Cu6As2O6SeS (R3) by r²SCAN -> density 4.341 g/cm³, mean distance to the nearest neighbour 1.828 Å, lattice constant a 7.703 Å, lattice constant c 16.49 Å, mean distance from the Cu site to its first shell of neighbours 2.095 Å
Al2 O6 Sr3 (R3c, rhombohedral), (11$\bar{2}$0) face by r²SCAN (remark: perhaps lowered by a distortion) -> surface energy 1.58 J/m2
CaIn2F8 (C2/m), Nd on Ca's site by r2SCAN with HSE06 band edges -> emission width at 300 K (hole capture at charge 0) 0.87 eV
half-Heusler TiNiSn (F-43m), (100) surface, no spin by r2SCAN+rVV10 -> surface energy 2.28 J/m2
Ag1 Mg5 (P4/mmm, tetragonal) by r²SCAN -> energy of formation -0.06 eV/atom
Ba1 In2 Sn1 Zn1 (Imm2, orthorhombic) by r²SCAN -> computed band gap 0.00 eV
Ni5 S4 (I$\bar{4}$2m, tetragonal) by r²SCAN -> plasma frequency 3.24 eV, rms Fermi velocity 2.63 ×10⁵ m/s, resistivity times mean free path 13.1 ×10⁻¹⁶ Ω m², lowest plasma frequency 2.96 eV, highest plasma frequency 3.37 eV, resistivity times mean free path along best axis 12.2 ×10⁻¹⁶ Ω m²
In2GaAlAs3P (Cm), -2% biaxial strain in the (001) plane by HSE -> volume 24.3 Å³/atom
Cs1 K2 O4 Ta1 (I$\bar{4}$2m, tetragonal) by r²SCAN -> volume 21.6 Å³/atom
pyrite-type PtSb$_2$, -1.5% isotropic strain within the (001) plane by mBEEF -> density of states within about 0.4 eV of the Fermi level 0.138 states/eV per atom, energy relative to the unstrained cell 9.198 meV/atom, mean in-plane stress, positive in tension -4.591 GPa
V4MnSi3 (I4/mcm) by r²SCAN -> nearest neighbours (Mn–Mn) 2.35 Å, nearest neighbours (Si–Si) 2.35 Å, nearest neighbours (Mn–Si) 2.43 Å, nearest neighbours (V–Si) 2.47 Å
wurtzite GaN (P63mc), Be on Ga's site next to Be on Ga's site by HSE (remark: the host may rearrange around Be_Ga–Be_Ga(+1)) -> binding energy (positive if they attract) (Be_Ga(0) + Be_Ga(0) + h⁺ → Be_Ga–Be_Ga(+1)) 1.10 eV
Ca1 In2 O4 (Fd$\bar{3}$m, cubic), H interstitial defect (H$_\text{i}$) by derived from HSE06, and from a hydrogen-like model (on r2SCAN's band mass), and from the study of a defect (r2SCAN, against HSE06's band edges) -> formation energy of H⁺ at hydrogen's donor level 2.08 eV
Al1 Be3 H9 (Cc, monoclinic) by r2SCAN + SOC -> valence spin splitting 0.00 meV, conduction spin splitting 0.00 meV
Mn1 O8 P2 Yb1 (P$\bar{1}$, triclinic) by r2SCAN+U -> net moment 0.00 μB/atom
Al1 Ni1 O8 W2 (P1, triclinic) by r2SCAN+U (remark: without LO-TO splitting) -> top optical phonon 883 cm-1
Cr1 Ni7 (P4/mmm, tetragonal) by r²SCAN -> nearest neighbours (Ni–Ni) 2.46 Å, nearest neighbours (Cr–Ni) 2.48 Å
Ga (010) on HfO$_2$ (101) (tetragonal zirconia type) by r2SCAN+rVV10 with HSE06 band edges -> electron barrier 2.58 eV
Cd1 S4 Sb2 (C2/m, monoclinic) by r2SCAN+rVV10 -> energy above hull 26 meV/atom, cohesive energy 3.17 eV/atom, density 4.27 g/cm³, formation energy with spin-orbit coupling -0.419 eV/atom
Br4 Cd1 Pb1 (I4$_1$/a, tetragonal) by a hybrid's calculation of manganese's light (HSE06 ΔSCF on r2SCAN+U's structure, scaled to measurement) -> energy of Mn²⁺'s emission 2.28 eV
Pd1 Ru1 Zr2 (Fm$\bar{3}$m, cubic) by optB88-vdW -> energy of formation -0.64 eV/atom
Lu2CdS4 (Fd-3m) by r²SCAN -> rms displacement along one axis at 0 K (Lu) 0.035 Å, rms displacement along one axis at 0 K (Cd) 0.042 Å, rms displacement along one axis at 0 K (S) 0.051 Å
Nb4 Ni1 Pd3 Ta4 (I4mm, tetragonal), pressurized to 6 GPa by PET-OMAD-S (machine-learned potential) -> lowest optical phonon at the zone centre (negative if imaginary) 49.05 cm⁻¹
Mg2TeSe (P3m1), Mg vacancy, site 1a at 0 0 0 by r2SCAN+rVV10 with HSE06 band edges -> zero phonon line (electron capture at charge -1) 1.26 eV, relaxation energy (electron capture at charge -1) 0.44 eV, mean phonon energy (electron capture at charge -1) 27 meV, lower bound on the Huang Rhys factor (electron capture at charge -1) 16.1, classical barrier to nonradiative capture (electron capture at charge -1) 0.39 eV, emission peak if radiative (electron capture at charge -1) 0.82 eV